Co₂Al₉ in P2₁/c; r²SCAN; mean force-constant self-term for Co: 205 N/m; mean force-constant self-term for Al: 120 N/m
chalcostibite copper antimony disulfide in Pnma, -2.4% uniaxial strain along [010], other dimensions held; HSE06; calculated band gap: 1.74 eV [observed: unstrained CuSbS2 (Pnma): band gap = 1.5 eV]
SrLaFeTiO6 in F-43m; r2SCAN+U; largest sphere-integrated spin magnetisation: 3.97 μB
HgZnTe₂ in P4̄m2, +3% biaxial strain in the (001) plane; Stillinger-Weber (force field); cell volume per atom: 31.7 Å³/atom
SrGa₄O₇ in C2/c; r2SCAN0; static dielectric constant κ: 8.7
TlInAl₂Cl₈ in R3̄; r2SCAN+rVV10; formation enthalpy: -1.65 eV per atom
BaScTe₃ in C2/m; r2SCAN+rVV10; absolute value of the nuclear quadrupole coupling constant of scandium: 14.1 MHz; Sc NQR frequency ν_NQR (highest line): 2.95 MHz
CeMnNiGe₂ in I4̄m2; PBEsol; cell volume per atom: 16.7 Å³/atom
chlorotrifluoromethane in Cmc2₁; r2SCAN+D3(BJ); wavenumber of the lowest-lying optical phonon at the Brillouin zone centre (negative if imaginary): 27.34 1/cm
Ag2MgSnS4 in I-4, holes; HSE06 + spin-orbit coupling; peak thermoelectric power factor per relaxation time at 300 K for a thermopower magnitude of 100 μV/K or more: 11 ×10¹⁰ W/(m K² s)
TiGeO₄ in Cmmm; GW (G₀W₀@r2SCAN); calculated direct band gap: 3.19 eV; quasiparticle renormalization factor Z at the VBM: 0.75; quasiparticle renormalization factor Z at the CBM: 0.77; calculated Eg (with SOC): 3.19 eV; calculated direct gap Eg,dir with spin-orbit coupling included: 3.19 eV
Pd₈Ge₂Te in C2/m; r²SCAN; g(EF): 0.33 per eV per atom
wurtzite gallium nitride in P6₃mc; r2SCANh; calculated direct band gap: 3.13 eV [observed: band gap = 3.4 eV (wurtzite, optical)]
wolframite-type scandium niobate, zirconium-for-scandium substitution (Zr(Sc)), in the growth that favours it most; r2SCAN with HSE06 band edges (remark: further charges may be stable); formation energy at the VBM for charge state +1: -3.93 eV
SrCu₂O₂ in I4₁/amd, carbon-for-oxygen substitution (C(O)), in the growth that favours it most; r2SCAN with HSE06 band edges; formation energy at the VBM for charge state -2: 12.17 eV
C₄₉-TiSi₂ contact on ZnSe(110); r²SCAN; interface energy E_int: 0.61 J/m²